{"formula": "(111)-oriented VPt3 surface", "sg": "Pm-3m", "case": "terminated by VPt3 over VPt3", "xc": "DFT (r2SCAN)", "workfunction [eV]": 5.1}
{"formula": "La4NiBi2", "sg": "I4/mmm", "xc": "r²SCAN+rVV10", "mean Bader charge on lanthanum atoms [e]": 1.26, "mean Bader charge on nickel atoms [e]": -1.47, "mean Bader charge on bismuth atoms [e]": -1.78}
{"formula": "(100)-oriented BS2 surface", "sg": "P21/c", "case": "terminated by S over 2 S, from the bulk band edges", "xc": "r²SCAN+rVV10", "surface EA [eV]": 3.4}
{"formula": "BaAg2ZrS4", "sg": "I222", "xc": "HSE06 + SOC", "σa/τ (undoped, 900 K) [×10¹⁸ per Ω m s]": 0.00029, "σb/τ (undoped, 900 K) [×10¹⁸ per Ω m s]": 0.00022, "conductivity-to-relaxation-time ratio (undoped, c direction, 900 K) [×10¹⁸ per Ω m s]": 0.00034}
{"formula": "NaMn2H2Si3BO11", "sg": "P-1", "xc": "r²SCAN+U", "K/μ": 1.82, "longitudinal speed of sound [km/s]": 6.78, "shear sound velocity [km/s]": 3.82, "average sound velocity [km/s]": 4.25, "T_Debye [K]": 576, "κ_min [W/(m K)]": 1.7}
{"formula": "Ba2SrMgO", "sg": "P4/mmm", "xc": "r²SCAN+rVV10", "electric field gradient Vzz at Ba [×10²¹ V/m²]": -10.5, "Ba quadrupolar asymmetry parameter ηQ": 0.27, "Ba quadrupolar coupling constant CQ (absolute value) [MHz]": 59.7, "highest ν_NQR(Ba) [MHz]": 30.2, "electric field gradient Vzz at Sr [×10²¹ V/m²]": -13.6, "Sr quadrupolar asymmetry parameter ηQ": 0.00}
{"formula": "ordered Cd0.75Hg0.25S", "sg": "Amm2", "xc": "hybrid DFT (HSE06)", "calculated band gap [eV]": 1.8}
{"formula": "MoO3", "sg": "P6/mmm", "xc": "DFT (r2SCAN)", "average volume per atom [Å³ per atom]": 15, "observed": "MoO3 (Pnma): volume 12.68 Å³/atom (diffraction)"}
{"formula": "VPdPt2", "sg": "P4/mmm", "xc": "DFT (r2SCAN)", "total DOS at the Fermi energy calculated with SOC [per eV per atom]": 0.97}
{"formula": "rock-salt BaS", "case": "r2SCAN+rVV10 optimized structure", "xc": "G0W0 from r²SCAN", "calculated smallest direct band-gap energy Eg,dir [eV]": 4.01, "observed": "smallest direct gap 3.94 eV (NaCl structure, 2 K, at X)"}
{"formula": "hexagonal GaN", "case": "uniaxial strain ∥ [1-100]: +1.2%", "xc": "DFT (r2SCAN)", "elastic strain energy [meV per atom]": 1.447, "axial stress under uniaxial loading (tensile positive) [GPa]": 3.539}
{"formula": "CoV2F9", "sg": "C2", "xc": "r²SCAN+U", "Fermi-level density of states [per eV per atom]": 0.16}